Experimental results

Measurements on PNCl2 (P212121, Z = 20, diffraction) yield a cell volume V of 1880 Å³. By experiment, one obtains for Li4H3BrO3 (P21/m, Z = 2, diffraction) a cell volume V of 268 Å³. Measurements on Be2PN3 (Cmc21, Z = 4, powder X-ray diffraction) yield a cell volume V of 189 Å³. Measurements on Cs3SbS4 (Pnma, Z = 4, 298 K, diffraction) yield a cell volume V of 1160 Å³.